DFT results

crystal & symmetry & functional & remark & result & observed \\
\hline
RhPt2 & Cmcm & r2SCAN & - & states at Fermi level with spin-orbit coupling 1.30 per eV per atom; cohesive energy with spin-orbit coupling 5.21 eV/atom & - \\
SrGa2Te4 & I422 & r2SCAN+rVV10 & - & nearest neighbours (Ga–Te) 2.64 Å; nearest neighbours (Sr–Te) 3.48 Å & - \\
Cs$_{2}$Mg(H$_{2}$P$_{2}$O$_{7}$)$_{2}$·2H$_{2}$O & P-1 & r2SCAN & - & volume 12.6 Å³/atom & volume 12.67 Å³/atom (173 K, diffraction) \\
MgRuGa & I4mm & r2SCAN & - & quadrupole coupling size (Ru) 40.3 MHz; highest NQR line (Ru) 12.1 MHz; field gradient Vzz (Ga) 4.50 ×10²¹ V/m²; field gradient's asymmetry (Ga) 0.00; quadrupole coupling size (Ga) 18.6 MHz; highest NQR line (Ga) 9.30 MHz & - \\
ScTiRh$_{6}$ & P4/mmm & r2SCAN & - & nearest neighbours (Rh–Rh) 2.68 Å; nearest neighbours (Ti–Rh) 2.68 Å; nearest neighbours (Sc–Rh) 2.73 Å & - \\
MgCdPdO$_{4}$ & Imma & r2SCAN & - & electrons per atom (filled shells, Cd 4d) 9.9; band centre from the valence band top (filled shells, Cd 4d) -6.76 eV; electrons per atom (filled shells, Pd 4d) 7.9; band centre from the valence band top (filled shells, Pd 4d) -3.64 eV; electrons per atom (filled shells, O 2p) 5.1; band centre from the valence band top (filled shells, O 2p) -2.73 eV & - \\
amorphous WO3 & - & r2SCAN & a learned potential made the glass & static dielectric constant 15.91; electronic dielectric constant 3.56 & - \\
La2CdO2S2 & P42/nmc & r2SCAN & - & nearest neighbours (La–O) 2.35 Å; nearest neighbours (Cd–S) 2.58 Å & - \\